Calculated properties

Calculations on orthorhombic perovskite NdGaO3 with r2SCAN yield a strongest infrared line of 281 cm-1, a strongest infrared line's intensity of 489 km/mol, a total infrared intensity of 4169 km/mol and a highest polar longitudinal frequency of 649 cm-1.
With r2SCAN+U, we obtain for HoNiO3 perovskite in Pnma, #62 (remark: 4f levels left out) a calculated band gap of 0.00 eV.
With r2SCAN, we obtain for Hf2PdPt3 in P4mm, #99 a states at the Fermi level per eV per atom of its element (Hf 5d) of 0.83, a states at the Fermi level per eV per atom of its element (Pd 4d) of 0.15 and a states at the Fermi level per eV per atom of its element (Pt 5d) of 0.20.
Calculations on Rb2TlMnCl6 in P-1, #2 with r2SCAN+U+rVV10 yield a nearest neighbours (Mn–Cl) of 2.42 Å, a nearest neighbours (Tl–Cl) of 2.71 Å and a nearest neighbours (Rb–Cl) of 3.27 Å.
With r2SCAN, we obtain for In12Ga4Ir2O15 in Pnn2, #34 a mean Bader charge (In) of 1.24 e, a mean Bader charge (Ga) of 1.91 e, a mean Bader charge (Ir) of -1.35 e and a mean Bader charge (O) of -1.32 e.
Calculations on SrCu2GeS4 in P3221, #154 (+4.5% uniaxial strain along [11-20]) with PBEsol yield a volume of 20.5 Å³ per atom. When unstrained SrCu2GeS4 (P32) is measured, the volume is 20.81 Å³/atom (diffraction).
Calculations on Sc3TiSn2N2 in P3m1, #156 (+0.8% biaxial strain in the (0001) plane) with HSE06 yield a volume of 16.3 Å³ per atom.
Calculations on Sn4Se7 in C2, #5 with vdW-DF3-opt2 yield a volume of 27.2 Å³ per atom.
Calculations on C10H6N2S2 in C2/c, #15 with r2SCAN+rVV10 shifted to the HSE06 gap yield a refractive index at long wavelengths of 1.98, an electronic permittivity of 3.93, a refractive index at 589 nm of 2.07, a birefringence at long wavelengths of 0.480, a birefringence at 589 nm of 0.550 and an onset of direct absorption at 1 per μm of 3.19 eV.
Calculations on holes in cubic perovskite RbHgF3 in Pm-3m, #221 with HSE06 + spin-orbit coupling yield a Seebeck coefficient at 600 K (doping 1e+18 per cm³) of 732 μV/K, a Seebeck coefficient at 600 K (doping 1e+19 per cm³) of 533 μV/K, a Seebeck coefficient at 600 K (doping 1e+20 per cm³) of 335 μV/K and a Seebeck coefficient at 600 K (doping 1e+21 per cm³) of 138 μV/K.
Calculations on AuBSe2 in I-42d, #122 with HSE06+D3 yield a calculated least direct gap of 1.84 eV, a calculated band gap with spin-orbit coupling of 1.78 eV, a density of 8.37 g/cm³ and an energy above competing phases of 158 meV/atom.
Calculations on the Ni3Ge4 (100) surface in C2/m, #12 (no spin) with r2SCAN yield a surface energy of 1.30 J/m².
With PBEsol, we obtain for Zn3Ga2Se6 in R3, #146 a formation energy of -0.61 eV per atom.
With r2SCAN, we obtain for MgInGaSn in F-43m, #216 a permittivity at 633 nm (ε1) of -47 and a permittivity at 633 nm (ε2) of 19.
Calculations on InTeS in P21/c with G₀W₀@r2SCAN yield a calculated excess of the least direct gap over the band gap by G0W0, before the exciton of 0.51 eV.
Calculations on BiP3O9 in P21/c with r2SCAN yield a field gradient Vzz (Bi) of -17.0 ×10²¹ V/m², a field gradient's asymmetry (Bi) of 0.71, a quadrupole coupling size (Bi) of 173 MHz and a highest NQR line (Bi) of 27.6 MHz.
With r2SCAN, we obtain for the Hf2Be2Ga (110) surface in P4/mbm, #127 a surface energy of 2.30 J/m².
With r2SCAN, we obtain for InGa2 in P63/mmc, #194 a plasma frequency of 8.62 eV, a rms Fermi velocity of 12.3 ×10⁵ m/s, a resistivity times mean free path of 8.48 ×10⁻¹⁶ Ω m², a lowest plasma frequency of 8.53 eV, a highest plasma frequency of 8.78 eV and a resistivity times mean free path along best axis of 8.14 ×10⁻¹⁶ Ω m².
Calculations on CaAu6Sb2 in C2/m, #12 with r2SCAN yield a mean Bader charge (Ca) of 1.50 e, a mean Bader charge (Au) of -0.43 e and a mean Bader charge (Sb) of 0.53 e.
Calculations on GaAlPSb in P2221, #17 with HSE06 yield a highest zone-centre vibration of the computed cell of 389.6 cm⁻¹.
With r2SCAN, we obtain for Mg4ZnIn5 in P-1, #2 a field gradient Vzz (Zn) of 0.97 ×10²¹ V/m², a field gradient's asymmetry (Zn) of 0.14, a quadrupole coupling size (Zn) of 2.87 MHz and a highest NQR line (Zn) of 0.858 MHz.
With HSE06, we obtain for TiHf2NbO8 in C222, #21 (remark: doubtful: it includes the strain energy of another functional's geometry) a formation energy of -3.27 eV per atom.
Calculations on Ni3Mo8N12 in P-31m, #162 (double counting: fixed, bands: r2scan, kelvin: 600) with r2SCAN+DMFT at 600 K with a fixed double counting, paramagnetic yield a paramagnet's gap by DMFT of 0.0 eV.
With PBEsol, we obtain for Pb2Mg2Sn2Te3Se3 in Pc, #7 (2 + 2 superlattice) (remark: doubtful: the gap is so narrow that the bands may be inverted) a mean electron effective mass of 0.25 electron masses.
Calculations on Sn27O52 in P2/m, #10 with HSE06 yield a calculated least direct gap of 2.66 eV.
Calculations on BaCuMgSe3 in Cmcm, #63 with r2SCAN yield an interband ε2 (0.5 eV) of 26, an interband ε2 (0.75 eV) of 8.0, an interband ε2 (1 eV) of 4.1, an interband ε2 (1.25 eV) of 2.6, an interband ε2 (1.5 eV) of 1.7 and an interband ε2 (2 eV) of 0.40.
Calculations on La2RhGe2 in C2/m with r2SCAN yield a unscreened plasma energy of free electrons of 2.41 eV, a least unscreened plasma energy over polarisations of 1.96 eV, a lowest plasmon of 13.92 eV, a sunlight absorbed by an opaque piece of 50 %, a daylight through a 10 nm film of 27 % and a width of hyperbolic range of 0.00 eV.
Calculations on K2V8O21 in C2/m, #12 with r2SCAN shifted to the HSE06 gap yield a refractive index at 589 nm (at 19° from a) of 2.31, a refractive index at 589 nm (at 18° from c) of 2.41 and a refractive index at 589 nm (along b) of 2.59.
Calculations on CsY2TlSe4 in P-6m2, #187 (+0.5% uniaxial strain along [0001]) with PBEsol yield a lowest optical phonon at the zone centre (negative if imaginary) of 36.79 cm⁻¹, a mean electronic relative permittivity of 6.984, a long-wavelength refractive index (mean over directions) of 2.643 and a birefringence (extraordinary less ordinary index) of -0.085.
Calculations on CsNaSiS3 in P-1, #2 with r2SCAN+rVV10 yield a mean Bader charge (Cs) of 0.82 e, a mean Bader charge (Na) of 0.86 e, a mean Bader charge (Si) of 2.69 e and a mean Bader charge (S) of -1.46 e.
With r2SCAN+rVV10, we obtain for a-Ge21Sb10Se60Te9 (remark: a learned potential made the glass; its conductivities tend to be high) a Cahill-Pohl minimum thermal conductivity at 300 K of 0.24 W/(m K), a Cahill-Pohl minimum thermal conductivity at high temperature of 0.25 W/(m K), a longitudinal speed of sound of 2.12 km/s and a transverse speed of sound of 1.13 km/s.
With r2SCAN, we obtain for CdSb2Se4 in C2/m, #12 a density of 5.19 g/cm³, an energy above competing phases of 20 meV/atom and a cohesive energy of 2.72 eV/atom.